Benchmark for B2 MgAg (Pm-3m)

Formation energy: calculated: LAK -0.104 eV/atom; optB88-vdW -0.271 eV/atom; DFT-PBEsol -0.253 eV/atom; SevenNet-l3i5 (machine-learned potential) -0.238 eV/atom; hybrid DFT (HSE06) -0.234 eV/atom; DFT (r2SCAN) -0.211 eV/atom; vdW-DF-C09 -0.251 eV/atom; rev-vdW-DF2 -0.251 eV/atom; DFT (LDA) -0.276 eV/atom; optB86b-vdW -0.244 eV/atom; r2SCANh -0.214 eV/atom; DFT-PBE -0.252 eV/atom; PBE+D3 -0.269 eV/atom; RPBE -0.238 eV/atom | experiment: -36.9 kJ/mol, or -0.191 eV per atom (formation enthalpy, at 273 K, by solution calorimetry); -9.2 kcal/mol, or -0.199 eV/atom (formation enthalpy, 298 K); -36.9 kJ/mol, or -0.1912 eV/atom (formation enthalpy, 273 K, tin solution calorimetry); -37.6 kJ/mol, or -0.195 eV/atom (formation enthalpy, B2)
Bulk modulus: calculated: SevenNet-l3i5 (machine-learned potential) 62.58 GPa; hybrid DFT (HSE06) 63.8 GPa; r2SCANh 70.3 GPa; PBE0 64.4 GPa; revTPSS 73 GPa; DFT-PBEsol 73.09 GPa; HSE06+D3 78.5 GPa; r2SCAN+D4 73.1 GPa; DFT (r2SCAN) 71 GPa; AM05 70.74 GPa; PBE+D2 68.94 GPa; DFT-PBE 64.18 GPa; vdW-DF-cx 70.4 GPa; PBEsol+D3(BJ) 84.36 GPa | experiment: 68.6 GPa (beta', single crystal, 77 K, from single-crystal elastic constants); 64.8 GPa (beta', single crystal, 350 K, from single-crystal elastic constants); 66 GPa
Heat capacity at 300 K: calculated: PET-OMAD-S (machine-learned potential) 49.32 J/(K mol MgAg); DFT (LDA) 49.12 J/(K mol MgAg); DFT-PBEsol 49.44 J/(K mol MgAg); DFT-PBE 49.92 J/(K mol MgAg) | experiment: 50.2 J/(mol K) (heat capacity, 298 K); 48.8 J/(mol K) (heat capacity, 290 to 373 K)
C12: calculated: DFT-PBE 55.89 GPa; r2SCAN+D3 65.9 GPa; r2SCANh 62.7 GPa; revPBE+D3 67.7 GPa; RPBE 49.1 GPa; hybrid DFT (HSE06) 54.9 GPa; PBEsol+D3(BJ) 74.61 GPa; DFT (LDA) 73.3 GPa; MACE-MPA-0 (machine-learned potential) 51.25 GPa; SevenNet-l3i5 (machine-learned potential) 59.03 GPa; rev-vdW-DF2 59.6 GPa; DFT (r2SCAN) 61.67 GPa; PET-MAD-S 1.6 (machine-learned potential) 57.73 GPa; DFT-PBEsol 64.3 GPa | experiment: 56.35 GPa (beta', single crystal, 300 K); 56 GPa (B2, single crystal, 298 K); 56.4 GPa (at 300 K, by ultrasonic pulse-echo, on a single crystal); 57.65 GPa (beta', single crystal, 200 K)